Computed values

r2SCAN+rVV10 run on AgBi3 (P-3m1) finished: mean atomic volume = 30.8 Å³/atom
r2SCAN run on Sr2InAlO5 (Pnma) finished: mean atomic volume = 14.2 Å³/atom
PBEsol run on Co2PtNi9 (P-3m1) finished: mean atomic volume = 10.9 Å³/atom
r2SCAN+rVV10 run on Tl4Ag2Hg5Te8 (P-1) finished: mean atomic volume = 30.9 Å³/atom
HSE06 run on TlAg(SeO4)2 (C2/m) finished: mean atomic volume = 15.9 Å³/atom
PET-OMAD-S (machine-learned potential) run on ZnHgAs2P2 (P222_1), 2:2 superlattice finished: mean atomic volume = 21.4 Å³/atom
r2SCAN+rVV10 run on GexMg1−xSe (x = 0.938) (Pnma), random solid solution finished: mean atomic volume = 23.6 Å³/atom
PET-OMat-S (machine-learned potential) run on ZrSiSe4 (I41/a) finished: mean atomic volume = 22.6 Å³/atom
r2SCAN+D3(BJ) run on Lu4S3O4 (Amm2) finished: mean atomic volume = 15.7 Å³/atom
r2SCAN+rVV10 run on TlBiSnS3 (P2_1/m) finished: mean atomic volume = 26.0 Å³/atom
OFR2 run on Nb5V5Pd2 (Pmmm), 1:1 superlattice finished: mean atomic volume = 15.4 Å³/atom
r2SCAN run on WV2 (Fd-3m) finished: mean atomic volume = 14.1 Å³/atom
r2SCAN+rVV10 run on HfPt2Se4Te2 (P-3m1) finished: mean atomic volume = 24.2 Å³/atom
r2SCAN run on Pr2ZrS5 (Pnma) finished: mean atomic volume = 21.9 Å³/atom
PBEsol run on Au4InSb3 (Cmmm), -1.5% equibiaxial strain in (010) finished: mean atomic volume = 22.0 Å³/atom
MACE-MPA-0 (machine-learned potential) run on Sr2Fe2OS2Cl2 (I4/mmm) finished: mean atomic volume = 20.8 Å³/atom
r2SCAN run on KSb4O6I (P6/mmm) finished: mean atomic volume = 23.1 Å³/atom
r2SCAN run on Rb4Mg2PbSn (Amm2) finished: mean atomic volume = 43.8 Å³/atom
PBEsol run on CsPbInCl6 (P312), -2.4% strain applied along the [11-20] axis finished: mean atomic volume = 36.1 Å³/atom
HSE06+D3 run on CS2 (Cmce) finished: mean atomic volume = 29.5 Å³/atom
PBEsol run on TiCoSn (P-62m) finished: mean atomic volume = 15.3 Å³/atom; vs measured: TiCoSn (F-43m): volume 17.97 Å³/atom (diffraction)
r2SCAN run on ScMg5 (Cmmm) finished: mean atomic volume = 22.8 Å³/atom
r2SCAN run on U3ZrN4 (Cmmm) finished: mean atomic volume = 13.9 Å³/atom
r2SCAN run on PrNi2Si2 (I4/mmm) finished: mean atomic volume = 15.8 Å³/atom; vs measured: volume 15.72 Å³/atom (diffraction)
r2SCAN+rVV10 run on Ta8Mo4AsSe23 (Cm) finished: mean atomic volume = 21.5 Å³/atom
PBEsol run on Hg7S6Te (R-3m) finished: mean atomic volume = 21.2 Å³/atom
HSE06 run on Pt3Mn4 (R3) (remark: not the ground state) finished: mean atomic volume = 16.1 Å³/atom
r2SCAN run on La4Si2O7Se3 (I4_1/amd) finished: mean atomic volume = 17.4 Å³/atom
r2SCAN+rVV10 run on CsGd2CuSe3S (Cmcm) finished: mean atomic volume = 26.6 Å³/atom
r2SCAN run on Ag3Au4 (I4/mmm) finished: mean atomic volume = 17.6 Å³/atom
r2SCAN run on MoAl5 (P6_322) finished: mean atomic volume = 15.1 Å³/atom; vs measured: volume 15.43 Å³/atom (diffraction)
r2SCAN run on Sm2Ho3Si4 (P2_1/c) finished: mean atomic volume = 23.4 Å³/atom